DFT results

| compound | symmetry | case | method | remark | result | experiment |
|---|---|---|---|---|---|---|
| intermetallic Ru₅Pt₂ | Immm, No. 71 | - | DFT (PBEsol) | - | ΘD (elastic) 481.0 K | - |
| AlVO4 | F-43m | - | EV93 | doubtful | hole effective mass mh* harmonically averaged over directions 1.923 m₀ | - |
| C₆H₈MnO₄ | C2/c, No. 15 | - | r²SCAN+rVV10 | - | second-order elastic constant C46 4.8 GPa | - |
| Ni₂VSe₄ (nickel vanadium selenide) | C2/m, No. 12 | - | r2SCAN meta-GGA | - | mean Ni Bader volume 10.9 Å³; mean V Bader volume 10.2 Å³; mean Se Bader volume 23.4 Å³ | - |
| LiBaTeI | P-3m1 | (0001) surface, against: InP | HSE06, as a correction to r²SCAN+rVV10 | - | surface ionization potential from the HSE06 hybrid functional 6.66 eV; E_vac − EC (HSE06) 3.29 eV | - |
| intermetallic Mg₂PbBi₂ | P-3m1, No. 164 | - | optB86b-vdW | - | crystal density 7.19 g/cc; E_hull (compound itself excluded from the hull) 6 meV atom⁻¹ | - |
| ordered SrMg₀.₅Zn₀.₅ | P4/mmm, No. 123 | - | r2SCAN meta-GGA | - | energy width ΔE of the hyperbolic window 0.00 eV; average interband ε₂ between 800 and 2500 nm 25 | - |
| TaIr deposited on ZnO(0001) | - | - | r2SCAN meta-GGA | - | energy per unit interface area 1.10 J/m2 | - |
| PrTa₃O₉ (praseodymium tantalum oxide) | P2₁/m, No. 11 | - | r2SCAN meta-GGA | - | E_form -3.3 eV atom⁻¹ | - |
| KCeBr3 | C2/m | - | r²SCAN+U | - | closest Ce–Br contact distance 3.00 Å; closest K–Br contact distance 3.28 Å | - |
| VPd₂ deposited on Si(111) | - | - | r²SCAN with HSE06 band edges | this method failed its lab check | Schottky barrier to the conduction band 0.72 eV; Schottky barrier to the valence band 0.40 eV | - |
| intermetallic Pt₈Ga | I4/mmm, No. 139 | - | r2SCAN meta-GGA | - | minimum Pt–Pt interatomic distance 2.72 Å; closest Pt–Ga contact distance 2.75 Å | - |
| BaCaCoN2 | C2/m | - | BEEF-vdW | doubtful: it includes the strain energy of another functional's geometry | E_form -0.5 eV atom⁻¹ | - |
| intermetallic Pd₂AuBi₂ | Immm, No. 71 | - | r2SCAN meta-GGA | - | reflectivity at 450 nm 58 %; reflectivity at 550 nm 61 %; reflectivity at 633 nm 63 %; reflectivity at 650 nm 64 % | - |
| Hg1 Pb4 Se1 Te4 | I4/mmm, No. 139 | - | HSE06 hybrid DFT | - | computed electronic band gap 0.5 eV | - |
| CsHg₂Cl₅ (cesium mercury chloride) | P2₁/m, No. 11 | - | HSE06 hybrid DFT | - | computed minimum direct band gap 3.87 eV; bandgap calculated with spin–orbit coupling (SOC) 3.65 eV | - |
| cubic perovskite cesium lead chloride | - | +0.5% biaxial strain in the (001) plane | vdW-DF-C09 | - | computed electronic band gap 1.9 eV | - |
| intermetallic TaCrNi | Amm2, No. 38 | - | r2SCAN meta-GGA | - | plasma energy 2.24 eV; vF,rms 1.64 ×10⁵ m/s; λ × ρ0 17.7 ×10⁻¹⁶ Ω m²; minimum unscreened plasma frequency 2.05 eV; Drude plasma energy (maximum over directions) 2.38 eV; ρλ product along the best axis 16.6 ×10⁻¹⁶ Ω m² | - |
| Ag4 Ge2 Hg1 S7 | Cc, No. 9 | - | r²SCAN+rVV10 | - | atomic volume 22 A^3/atom | volume 22.32 Å³/atom (diffraction) |
| Cu₃CoO₆ (copper cobalt oxide) | Cmmm, No. 65 | - | r²SCAN+U | - | shear modulus of elasticity 67.3 GPa; elastic modulus (E) 180 GPa; Poisson's coefficient ν 0.34; crystal density 5.88 g/cc; bulk modulus 180 GPa; universal anisotropy factor AU 0.51 | - |
| ordered Ba₀.₂₅Sr₀.₇₅O | Pm-3m, No. 221 | (210)-oriented surface, top layer BaO (out of BaSrO₂), then Sr₂O₂, from the bulk band edges | r2SCAN meta-GGA | - | surface electron affinity -0.1 eV | - |
| LaMg₃Sb₃ (lanthanum magnesium antimonide) | R-3, No. 148 | holes | r²SCAN + spin-orbit coupling | The undoped crystal's own electrons and holes change the coefficient by 10 μV/K or more up to 10¹⁸ per cm³ at 900 K, and the second set's often at heavier doping and lower temperature too. Those values hang on the gap, and on giving electrons and holes the same relaxation time. r2SCAN usually makes a gap too narrow. HSE06 gives these bands a gap of 0.97 eV | maximum power factor per unit relaxation time (PF/τ) at 300 K 3.7 ×10¹⁰ W/(m K² s); maximum power factor per unit relaxation time (PF/τ) at 600 K 12 ×10¹⁰ W/(m K² s); maximum power factor per unit relaxation time (PF/τ) at 900 K 22 ×10¹⁰ W/(m K² s) | - |
| KYNiCl6 | P312 | - | r2SCAN meta-GGA | - | maximum spin magnetic moment on a single atom 1.604 μ_B | - |
| Mg1 Ni1 O7 P2 | P2₁/c, No. 14 | - | r²SCAN+U | - | computed electronic band gap 4.4 eV | - |
| Pb₂RuBiO₆ (lead ruthenium bismuth oxide) | P2₁/c, No. 14 | (001)-oriented surface, 16.6 Å film | vdW-DF2 | not the ground state | computed electronic band gap 0.0 eV | - |
| YScIn2N4 | P4/mmm | +1.2% biaxial strain in the (001) plane | DFT (PBEsol) | - | energy relative to the unstrained structure 3.736 meV atom⁻¹; average of the two in-plane principal stresses (tension taken as positive) 3.690 GPa | - |
| intermetallic YAg₂Ga₂ | I4/mmm, No. 139 | - | SCAN+rVV10 | - | electronic DOS in a window of about ±0.2 eV centered on the Fermi energy 0.476 states/eV per atom | - |
| AgMn₂Se₄ (silver manganese selenide) | Fd-3m, No. 227 | - | r2SCAN meta-GGA | - | electric field gradient asymmetry η at the selenium nucleus 0.00 | - |
| YPS₄ (yttrium thiophosphate) | P-1, No. 2 | - | r²SCAN+rVV10 shifted to the HSE06 gap | - | RI at 589 nm (26° from the c axis) 2.30; refractive index at 589 nm in a direction 21° from the b axis 2.38; 589 nm index of refraction with vibration direction approximately normal to (100) 2.47 | - |
| Cs₂Ac₂ZrSe₆ (cesium actinium zirconium selenide) | C2/m, No. 12 | - | r²SCAN+rVV10 | - | Cs-site Vzz -9.06 ×10²¹ V/m²; electric field gradient asymmetry η at the cesium nucleus 0.28; absolute value of eQV_zz/h at the cesium nucleus 0.751 MHz; highest NQR transition frequency for Cs 0.160 MHz; Ac-site Vzz 13.1 ×10²¹ V/m²; electric field gradient asymmetry η at the actinium nucleus 0.08 | - |
| VZr3Ti2N6 | P-3m1 | - | PET-OMat-S (machine-learned potential) | - | lowest zone-center optical phonon frequency (negative if imaginary) 95.15 cm^-1 | - |
| AlSb (aluminum antimonide) | P4₂/mnm, No. 136 | - | r²SCAN + spin-orbit coupling | The undoped crystal's own electrons and holes change the coefficient by 10 μV/K or more up to 10¹⁸ per cm³ at 900 K, and the second set's often at heavier doping and lower temperature too. Those values hang on the gap, and on giving electrons and holes the same relaxation time. r2SCAN usually makes a gap too narrow. HSE06 gives these bands a gap of 1.12 eV | Seebeck coefficient at zero doping and 600 K with 1/τ(E) ∝ DOS(E) -418 uV/K; Seebeck coefficient at zero doping and 900 K with 1/τ(E) ∝ DOS(E) -290 uV/K | - |